Calculated properties

Within PBEsol+DMFT, Pb2NiWO6 in C2/m is found to have a largest lasting moment of a d shell in the paramagnet of 1.863 μB and a largest instantaneous moment of a d shell of 1.906 μB.
sodium scandium molybdenum oxide (Na3ScMo2O6) in C2/m, monoclinic was studied in HSE06, where its calculated least direct gap equals 3.74 eV.
Within r2SCAN+rVV10, beryllium zinc tin arsenide (BeZnSn2As4) in I-4, tetragonal is found to have a net magnetic moment of 0.00 μB per atom.
Within r2SCAN, NaGeSbO5 in C2/c is found to have an elastic constant (C11) of 130 GPa, an elastic constant (C12) of 66.5 GPa, an elastic constant (C13) of 61.3 GPa, an elastic constant (C22) of 240 GPa, an elastic constant (C23) of 73.0 GPa and an elastic constant (C33) of 224 GPa.
Within r2SCAN, intermetallic La3In5 in Cmcm, orthorhombic is found to have a calculated band gap of 0.00 eV.
Within r2SCAN+rVV10, a-Ga2O3-SiO2 (molar ratio 65.3:34.7) (remark: a learned potential made the glass) is found to have a mean Born charge (Ga) of 2.91 e, a mean Born charge (O) of -1.86 e and a mean Born charge (Si) of 3.24 e.
niobium vanadium carbide (Nb2VC2) in C2/m, monoclinic was studied in r2SCAN, where its absorption of a small sphere in water (400 to 700 nm) equals 13 μm²/μm³ and its absorption of a small sphere in water (700 to 1350 nm) equals 5.1 μm²/μm³.
Hg2SBrCl in C2/m, monoclinic was studied in r2SCAN+rVV10, where its mean Bader charge (Hg) equals 0.68 e, its mean Bader charge (S) equals -0.40 e, its mean Bader charge (Br) equals -0.37 e and its mean Bader charge (Cl) equals -0.58 e.
strontium indium oxide (Sr6In2O) in Fm-3m, cubic was studied in r2SCAN (remark: metallic, and in good metals electrons carry most of the heat), where its bulk over shear modulus equals 2.79, its longitudinal sound speed equals 3.12 km/s, its transverse sound speed equals 1.54 km/s, its mean sound speed equals 1.73 km/s, its Debye temperature equals 159 K and its minimum lattice thermal conductivity equals 0.33 W/(m K).
CaCrF5 in Immm was studied in HSE06, where its calculated band gap equals 5.28 eV.
thallium silver technetium bromide (TlAgTcBr6) in P312, trigonal was studied in r2SCAN+rVV10, where its sizes of spin moments (with spin-orbit coupling, Tc) equals 2.14 μB.
Within r2SCAN, intermetallic K2SrSn4 in C2/c, monoclinic is found to have a field gradient Vzz (K) of 2.41 ×10²¹ V/m², a field gradient's asymmetry (K) of 0.64, a quadrupole coupling size (K) of 3.52 MHz, a highest NQR line (K) of 1.87 MHz, a field gradient Vzz (Sr) of -1.00 ×10²¹ V/m² and a field gradient's asymmetry (Sr) of 0.56.
mercury gallium selenide (HgGa2Se2) in R-3m, rhombohedral was studied in r2SCAN+SOC, where its undoped Seebeck coefficient (a, 900 K) equals -720 μV/K and its undoped Seebeck coefficient (c, 900 K) equals 290 μV/K.
Within r2SCAN+rVV10 with HSE06 band edges, I-42d ZnGeAs2(110) on P-4m2 Si3Ge(112) [diamond structure (110)] (remark: not checked against measurements) is found to have a valence offset (film less substrate) of -0.01 eV and a conduction offset (film less substrate) of 0.19 eV.
Within r2SCAN, Hf2ZrTiN in P4/mmm is found to have a states at the Fermi level of 0.59 per eV per atom.
intermetallic Hf2V3Pt in R-3m, rhombohedral (ε_[0001] = -1.5%, uniaxial) was studied in HSE06, where its calculated band gap equals 0.00 eV.
intermetallic BaAu2Ga2 in I4/mmm, tetragonal (ε_[001] = +2.25%, uniaxial) was studied in r2SCAN (remark: without LO-TO splitting), where its highest zone-center phonon frequency equals 161 cm⁻¹.
rubidium iridium oxide (RbIrO3) in Cmcm, orthorhombic was studied in r2SCAN, where its nearest neighbours (Ir–O) equals 1.92 Å and its nearest neighbours (Rb–O) equals 2.82 Å.
Within r2SCAN, MoSiC2 in P-4m2, tetragonal is found to have a lowest optical phonon at the zone centre (negative if imaginary) of 213.6 cm⁻¹.
Within PBEsol, a neutral Xe interstitial in Rb2VBr6 in Fm-3m (36-atom cell, from the pure elements) is found to have a formation energy of 2.00 eV.
Within HSE06, anti-ReO3 Cu3N (under biaxial strain of +0.75% in the (001) plane) (remark: without LO-TO splitting) is found to have a highest zone-center phonon frequency of 675 cm⁻¹. As measured, Cu3N (cubic anti-ReO3, Pm-3m) has a highest zone-centre phonon of 629.1 cm⁻¹ (film, FTIR reflectivity and transmissivity).
ordered ZrIn0.8Al0.2 in P4/mmm, tetragonal was studied in r2SCAN, where its states at the Fermi level per eV per atom of its element (Zr 4d) equals 0.90, its states at the Fermi level per eV per atom of its element (In 5s) equals 0.023, its states at the Fermi level per eV per atom of its element (In 5p) equals 0.17 and its states at the Fermi level per eV per atom of its element (Al 3p) equals 0.19.
Within HSE06, the (0 0 1) surface of yttrium silver selenide (YAgSe2) in P2_12_12_1, orthorhombic (outermost layer Se, subsurface YAg, Se and Se, from the bulk band edges) is found to have a surface ionization energy of 6.34 eV.
Within HSE06, Zr on Ge's site in amorphous GeO2 (mean over sites) (remark: this method failed its lab check; a learned potential made the glass; the carrier often lies away from the defect) is found to have a transition level above valence band (0/-1) of 5.42 eV and a transition level below conduction band (0/-1) of -0.24 eV.
Within HSE06, La3CuSiS7 in P6_3, hexagonal is found to have a net magnetic moment of 0.00 μB per atom.
Within HSE06, conduction electrons in Nd2O2S in P-3m1, trigonal is found to have a Seebeck coefficient at 900 K (doping 1e+18 per cm³) of -643 μV/K, a Seebeck coefficient at 900 K (doping 1e+19 per cm³) of -445 μV/K, a Seebeck coefficient at 900 K (doping 1e+20 per cm³) of -253 μV/K and a Seebeck coefficient at 900 K (doping 1e+21 per cm³) of -102 μV/K.
Within r2SCAN+rVV10, C3H10NO3P in P21 is found to have an energy above hull of 69 meV/atom, a cohesive energy of 4.23 eV/atom and a density of 1.57 g/cm³.
Within r2SCAN, intermetallic YAuZn11 in C2/m, monoclinic is found to have an interband ε2 (3 eV) of 18 and an interband ε2 (5 eV) of 4.9.
Within r2SCAN+rVV10, GaGePo in R-3m, rhombohedral is found to have a states at Fermi level with spin-orbit coupling of 0.006 per eV per atom.
Within r2SCAN, neodymium nickel silicide (NdNi9Si2) in I4_1/amd, tetragonal is found to have a nearest neighbours (Ni–Si) of 2.31 Å and a nearest neighbours (Nd–Ni) of 3.02 Å.
intermetallic YPdAgIn in F-43m, cubic was studied in r2SCAN, where its formation energy equals -0.62 eV per atom.
Within r2SCAN, intermetallic Ga5Sn in Cmmm, orthorhombic is found to have a calculated band gap of 0.00 eV.